First-principles data

NiFeTa3 (Cmme, #67) by r2SCAN meta-GGA → a-axis lattice constant 4.440 angstrom, lattice parameter b 15.40 angstrom, c 8.935 angstrom, crystallographic density Dx 14.29 g/cm3, mean distance to the closest neighbouring atom 2.622 angstrom
CoI2O6 (P2_1, #4) by r2SCAN meta-GGA → a-axis lattice constant 5.504 angstrom, lattice parameter b 5.095 angstrom, c 9.444 angstrom [experiment: a = 10.939, b = 5.086, c = 10.933 Å (powder X-ray diffraction, on the paper's own axes)]
CuRh3Y2 (R-3m, #166), nickel substituting for copper (NiCu), substitution level 1/4 by r2SCAN meta-GGA → a-axis lattice constant 5.393 angstrom, c 12.24 angstrom, mean dopant-site bond length (CN = 6) 2.547 angstrom, relative change in volume per atom -0.415 %
barium zirconate (R-3c, #167), tantalum substituting for zirconium (TaZr), substitution level 1/6 by r2SCAN meta-GGA → a-axis lattice constant 5.921 angstrom, c 14.50 angstrom, mean dopant-site bond length (CN = 6) 2.021 angstrom, relative change in volume per atom -1.299 %